DFT results

DFT (r2SCAN) predicts that NaVO2F2 (P21) has a volume of 12.7 Å³ per atom. Experiment gives it a volume of 12.96 Å³/atom (diffraction).
DFT (PBE) gives hexagonal Pd2Ge (P-62m) a volume of 15.4 Å³ per atom.
DFT (r2SCAN) gives the Nb-Ru-Pt-Ir compound NbRuPtIr (P4mm) a volume of 15.2 Å³ per atom.
DFT (r2SCAN) predicts that thulium chromite (Pnma) has a volume of 10.6 Å³ per atom.
r²SCAN+rVV10 gives Rb2H2TeSe (Pmc21) a volume of 27.0 Å³ per atom.
DFT (PBEsol) gives rocksalt magnesium monosulfide (+3% [110] uniaxial strain) a volume of 17.7 Å³ per atom. Experiment gives unstrained MgS (Fm-3m) a volume of 17.61 Å³/atom (diffraction).
HSE06+D3 predicts that CaMgAsI (P-3m1) has a volume of 27.8 Å³ per atom.
DFT (r2SCAN) gives stannite-type copper cobalt germanium sulfide a volume of 18.1 Å³ per atom. In the lab, it shows a volume of 18.35 Å³/atom (diffraction).
DFT (r2SCAN) predicts that the Na-Sn compound NaSn5 (P-421m) has a volume of 30.0 Å³ per atom.
DFT (r2SCAN) gives ZrTaN3 (zirconium tantalum nitride) (Cmcm) a volume of 11.2 Å³ per atom.
r²SCAN+rVV10 predicts that Tl3CdSbO4 (P-1) has a volume of 20.4 Å³ per atom.
PET-OMat-S (machine-learned potential) predicts that TiMoGe (titanium molybdenum germanide) (P3m1) has a volume of 16.8 Å³ per atom.
r²SCAN+rVV10 gives BeHgS2 (beryllium mercury sulfide) (P3m1) a volume of 19.4 Å³ per atom.
rev-vdW-DF2 gives BaSrI2F2 (P4mm) a volume of 27.3 Å³ per atom.
DFT (r2SCAN) predicts that Pb6CdTeO10 (C2221) has a volume of 17.0 Å³ per atom.
DFT (r2SCAN) predicts that Mn2Rh4Se3S5 (Cm) has a volume of 18.9 Å³ per atom.